Computed values

Ag3In2(PO4)3 (space group C2/c) by r2SCAN meta-GGA => mean phonon frequency (Ag) 72 cm-1, mean phonon frequency (In) 167 cm-1, mean phonon frequency (P) 627 cm-1, mean phonon frequency (O) 493 cm-1
DyPtSb (space group F-43m), tellurium substituting for antimony (TeSb) by r2SCAN with HSE06 band edges (remark: 4f levels left out) => transition level above valence band (+1/0) 0.77 eV, transition level below conduction band (+1/0) 0.00 eV
Bi2SbS2 (space group C2/m), in the unit cell of Bi2AsS2 by r2SCAN meta-GGA => onset of strong absorption (10 per μm) 1.062 eV, reflectance at 589 nm 44.39 %, refractive index at 589 nm 4.659, extinction coefficient at 589 nm 1.220, refractive index at 193 nm 0.891, extinction coefficient at 193 nm 2.178
TaNbCo4Al6 (space group I4/mmm), ε_biax = -0.5% in the (100) plane by r2SCAN meta-GGA => lowest optical phonon at the zone centre (negative if imaginary) 124.9 cm⁻¹
bridgmanite (MgSiO3) (space group Pnma), antisite silicon on the magnesium sublattice (SiMg) by HSE06 hybrid DFT (remark: further charges may be stable) => transition level above valence band (+2/+1) 4.83 eV, transition level below conduction band (+2/+1) 3.10 eV, transition level above valence band (+1/0) 5.21 eV, transition level below conduction band (+1/0) 2.72 eV, transition level above valence band (0/-2) 7.01 eV, transition level below conduction band (0/-2) 0.93 eV
Y8PtTe4Se3 (space group R-3m) by r2SCAN+rVV10 => unscreened plasma energy of free electrons 2.24 eV, lowest plasmon 15.83 eV, sunlight absorbed by an opaque piece 59 %, daylight through a 10 nm film 57 %, width of hyperbolic range 0.00 eV, mean interband ε2 from 800 to 2500 nm 21
ScZr2NbO (space group P4/mmm) by r2SCAN meta-GGA => shear modulus 71.0 GPa, Young's modulus 182 GPa, Poisson ratio 0.28, density 6.31 g/cm³, hydrostatic bulk modulus 137 GPa, universal anisotropy index 0.41
CuOsCl6 (space group C2/m) by r2SCAN+U+rVV10 => nearest neighbours (Os–Cl) 2.27 Å, nearest neighbours (Cu–Cl) 2.28 Å
Sr5Ge2N6 (space group C2/c) by r2SCAN meta-GGA => field gradient Vzz (Ge) 8.11 ×10²¹ V/m², field gradient's asymmetry (Ge) 0.80, quadrupole coupling size (Ge) 38.4 MHz, highest NQR line (Ge) 6.06 MHz
Ga2Al2N3P (space group P3m1) by DFT (PBEsol) => lowest optical phonon at the zone centre (negative if imaginary) 70.70 cm⁻¹
ScZr4Cu (space group P4/mmm) by r2SCAN meta-GGA => nearest neighbours (Zr–Cu) 2.84 Å, nearest neighbours (Zr–Zr) 3.15 Å, nearest neighbours (Sc–Sc) 3.21 Å
BiSI (space group C2/m) by HSE06+D3(BJ) => lowest optical phonon at the zone centre (negative if imaginary) 41.36 cm⁻¹
ZrAuSn2 (space group P4/nmm) by r2SCAN meta-GGA => calculated band gap 0.00 eV
AgSnTeSe (space group R-3m) by HSE06 hybrid DFT => calculated band gap 0.00 eV
BaAg2Br8 (space group I422), +1% strain applied along the [110] axis by r2SCAN meta-GGA (remark: doubtful: it relaxed to a cell whose proportions differ from the given one's by over 8%) => lowest optical phonon at the zone centre (negative if imaginary) 31.32 cm⁻¹
Na2GeTeO6 (space group R-3) by CAM-B3LYP+SOC => volume 10.3 Å³ per atom [expt.: Na2GeTeO6 (P-31c): volume 11.96 Å³/atom (diffraction)]
PbSiSe3 (space group C2/m) by r2SCAN+rVV10 => hole mass (along b) 0.60 m_e, hole mass (normal to the bc plane) 1.3 m_e, hole mass (along c) 3.3 m_e
Pnma PtSi(101) on P-4m2 AlInAs2(100) [zincblende (110)] by r2SCAN+rVV10 (remark: this method failed a lab check: work of separation) => work of separation 1.58 J/m²
Mg4CdO5 (space group I4/m) by rSCAN (remark: doubtful: it includes the strain energy of another functional's geometry) => energy of formation -2.62 eV per atom
SrMgGa3 (space group I-4m2) by r2SCAN meta-GGA => interband ε2 (0.5 eV) 18, interband ε2 (0.75 eV) 21, interband ε2 (1 eV) 24, interband ε2 (1.25 eV) 24, interband ε2 (1.5 eV) 24, interband ε2 (2 eV) 27
C12H8Cl2N2Pb (space group C2/c) by r2SCAN+rVV10 => elastic constant (C44) 3.7 GPa, elastic constant (C55) 10.0 GPa, elastic constant (C66) 1.5 GPa, elastic constant (C15) 3.6 GPa, elastic constant (C25) 3.3 GPa, elastic constant (C35) 7.7 GPa
CeIr2Ge2 (space group P4/nmm) by r2SCAN meta-GGA => sizes of spin moments (with spin-orbit coupling, Ce) 0.77 μB, net spin moment (with spin-orbit coupling) 0.83 μB per formula unit
HfZr2SiO8 (space group Pmmn) by r2SCAN meta-GGA => energy of formation -3.46 eV per atom
Sc2InSb (space group I-4m2) by r2SCAN meta-GGA => permittivity at 633 nm (ε1) 3.5, permittivity at 633 nm (ε2) 22